* MgTiIrIn [F-43m]: N12 mean atomic volume 16 Å^3/atom
* SrGe6N8 [Imm2]: r2SCAN meta-GGA mean atomic volume 14 Å^3/atom
* K3Rh(C2O4)2Cl2·4H2O [C2/m]: r2SCAN meta-GGA mean atomic volume 13 Å^3/atom
* In4NP3 [R3m]: optB88-vdW mean atomic volume 24 Å^3/atom
* RbSbO2 [C2/c]: DFT (PBEsol) mean atomic volume 21 Å^3/atom
* krypton (Kr) [P6_3/mmc], at 1 GPa: PET-MAD-S 1.6+D3(BJ) (machine-learned potential) mean atomic volume 38 Å^3/atom
* V2Ni9Zn [P4/mmm]: r2SCAN meta-GGA mean atomic volume 11 Å^3/atom
* Ag2HgGeS4 [I-42m]: PET-OMat-S (machine-learned potential) mean atomic volume 24 Å^3/atom
* Ag8Al [I4/mmm]: HISS mean atomic volume 17 Å^3/atom
* Th4Cm3O14 [C2/m]: r2SCAN meta-GGA mean atomic volume 14 Å^3/atom
* Hf2Sn3S2Se8 [P3m1], +3% biaxial strain in the (0001) plane: r2SCAN+D3(BJ) mean atomic volume 26 Å^3/atom
* PtPd5 [C2/m]: DFT (PBEsol) mean atomic volume 15 Å^3/atom
* titanium(IV) selenide (TiSe2) [R3m]: rVV10 mean atomic volume 23 Å^3/atom [experiment: TiSe2 (P-3m1): volume 21.60 Å³/atom (diffraction)]
* Al2SiO5 [I4_1/amd]: r2SCAN meta-GGA mean atomic volume 10 Å^3/atom [experiment: Al2SiO5 (P-1): volume 9.19 Å³/atom (diffraction)]
* CaY2Cu2Al7 [R-3m]: r2SCAN meta-GGA mean atomic volume 19 Å^3/atom
* Ba3V(BO3)3 [R-3]: r2SCAN+U mean atomic volume 13 Å^3/atom